Ge2Bi2Te5 (alloy, P-3m1, Z = 1, powder XRD) | measured | unit cell volume 276.3 Å³, or 30.70 Å³ per atom
Y5Al3C4 (P4/mbm, Z = 2, single crystal, single-crystal diffraction) | measured | unit cell volume 414.3 Å³, or 17.26 Å³ per atom
La4Sb3 (I-43d, Z = 4, powder X-ray diffraction) | measured | unit cell volume 898.4 Å³, or 32.08 Å³ per atom
Si3N4 (hexagonal, P31c, 28 atoms per cell, 298 K, hexagonal form with the longer c axis) | measured | unit cell volume 292.1 Å³, or 10.43 Å³ per atom
Sr3AlO4H (I4/mcm, Z = 4, powder diffraction) | measured | unit cell volume 509.2 Å³, or 14.15 Å³ per atom
K3VMo3H4O15 (C2/m, Z = 4, 293 K, diffraction) | measured | unit cell volume 1361 Å³, or 13.09 Å³ per atom
MnGaGe (Cu2Sb type, P4/nmm, Z = 2) | measured | unit cell volume 92.58 Å³, or 15.43 Å³ per atom
Dy2Tc2O7 (pyrochlore, Fd-3m, 88 atoms per cell) | measured | unit cell volume 1076 Å³, or 12.22 Å³ per atom
CuH9C4IN (P21/c, 64 atoms per cell, 100 K, diffraction) | measured | unit cell volume 707.3 Å³, or 11.05 Å³ per atom
TiAl2 (r-TiAl2, HfGa2 type, I41/amd, Z = 8) | measured | unit cell volume 383.4 Å³, or 15.98 Å³ per atom
CdCO3 (calcite type, R-3c, hexagonal axes, 30 atoms per cell) | measured | unit cell volume 341.8 Å³, or 11.39 Å³ per atom
HgBr (I4/mmm, 8 atoms per cell) | measured | unit cell volume 240 Å³, or 30.00 Å³ per atom
TiCdO3 (Pnma, 20 atoms per cell, 295 K, neutron powder diffraction) | measured | unit cell volume 219.3 Å³, or 10.96 Å³ per atom
Cs2Nb6PbCl18 (R-3, hexagonal axes, 81 atoms per cell, 293 K, diffraction) | measured | unit cell volume 2038 Å³, or 25.16 Å³ per atom
Sm3S4 (Th3P4 type, I-43d, Z = 4, single crystal, stoichiometric) | measured | unit cell volume 618.6 Å³, or 22.09 Å³ per atom
Fe2AlB2 (Cmmm, Z = 2, powder XRD) | measured | unit cell volume 92.57 Å³, or 9.26 Å³ per atom